DFT results

With r2SCAN, we obtain for W5B2C4 (P63/mmc) a V/N of 10.2 Å³/atom. With CAM-B3LYP, we obtain for Mg₂LaTaO₆ (R3̄) a V/N of 12.8 Å³/atom. With PET-OMat-S (machine-learned potential), we obtain for MnIr₄CuCd₂ (P4/mmm) a V/N of 15.3 Å³/atom. Calculations on europium diselenide (EuSe₂) (I4/mcm) with r²SCAN+rVV10 yield a V/N of 25.5 Å³/atom. Experiment gives C10F8 (P21/c) a volume of 11.76 Å³/atom (100 K, diffraction). Calculations on octafluoronaphthalene (C₁₀F₈) with r²SCAN+D3(BJ) (remark: doubtful: two programs disagree under rVV10) yield a V/N of 12.0 Å³/atom. Calculations on Lu₃ScC₂Cl₄ (Pm) with rVV10 (remark: doubtful: it relaxed to a cell whose proportions differ from the given one's by over 8%) yield a V/N of 19.9 Å³/atom. Calculations on Pt₆Zn₃Ga (P2₁/m) with r2SCAN yield a V/N of 14.6 Å³/atom. Calculations on Mg3S2Se (Immm) with r2SCAN yield a V/N of 18.6 Å³/atom. With PBEsol, we obtain for TiNbAl₂ (I4/mmm) a V/N of 16.0 Å³/atom. Calculations on Mg4Ni3Sn8 (P-4m2) with r2SCAN yield a V/N of 21.5 Å³/atom. With EAM (force field), we obtain for Ni3CoPt4 (C2/m) a V/N of 12.7 Å³/atom. Calculations on V₂CCl₂ (P3̄m1) with r2SCAN yield a V/N of 15.2 Å³/atom. With optB88-vdW, we obtain for Lu₂SiSe (R3̄m) a V/N of 23.1 Å³/atom. Calculations on PuPdSn (P6₃/mmc) with r2SCAN yield a V/N of 21.4 Å³/atom. As measured, BaS (Fm-3m) has a volume of 32.58 Å³/atom (diffraction). Calculations on barium sulfide (BaS) (R3m) with SCAN+rVV10 yield a V/N of 32.5 Å³/atom. Calculations on RbPaCl₆ (R3̄m) with r²SCAN+rVV10 yield a V/N of 31.0 Å³/atom. With r2SCAN, we obtain for AcPdPtO₆ (P3̄1c) a V/N of 14.2 Å³/atom. Experimentally, GaNbO4 (C2) has a volume of 12.59 Å³/atom (diffraction). With PBEsol, we obtain for wolframite-type gallium niobate a V/N of 10.6 Å³/atom. Calculations on Nb₆RhSb (Pm3̄) with r2SCAN yield a V/N of 17.8 Å³/atom. With r²SCAN+rVV10, we obtain for Ni7IrTa4Te8 (Cm) a V/N of 20.0 Å³/atom. Calculations on LiCo₂Si (Fm3̄m) with MACE-MPA-0 (machine-learned potential) yield a V/N of 10.3 Å³/atom. With r²SCAN+U, we obtain for MnPaSbO6 (P-31c) a V/N of 13.3 Å³/atom. Calculations on Ta₄NbSn₂ (R3̄m) with r2SCAN yield a V/N of 18.8 Å³/atom. With r²SCAN+U, we obtain for CrGeSbO₆ (P4̄2₁m) a V/N of 10.4 Å³/atom. With r²SCAN+rVV10, we obtain for ScGaSb2 (Cmcm) a V/N of 24.3 Å³/atom. Calculations on EuPtAl2 (Cmcm) with PBEsol yield a V/N of 20.0 Å³/atom. Calculations on Pd₃Pt₄Al (I4/mmm) with r²SCAN+rVV10 yield a V/N of 14.7 Å³/atom. Calculations on MnRhCuGa (F4̄3m) with r2SCAN yield a V/N of 13.4 Å³/atom. Calculations on In₄N₂PAs (Cm) with HSE06 yield a V/N of 20.8 Å³/atom. With r2SCAN, we obtain for LaThSbS (R3m) a V/N of 28.9 Å³/atom. Calculations on Ca₂Bi₄Ti₅O₁₈ (Aea2) with r2SCAN yield a V/N of 12.4 Å³/atom. Calculations on Sb₃AsP₁₂ (R3m) with r²SCAN+rVV10 yield a V/N of 21.5 Å³/atom.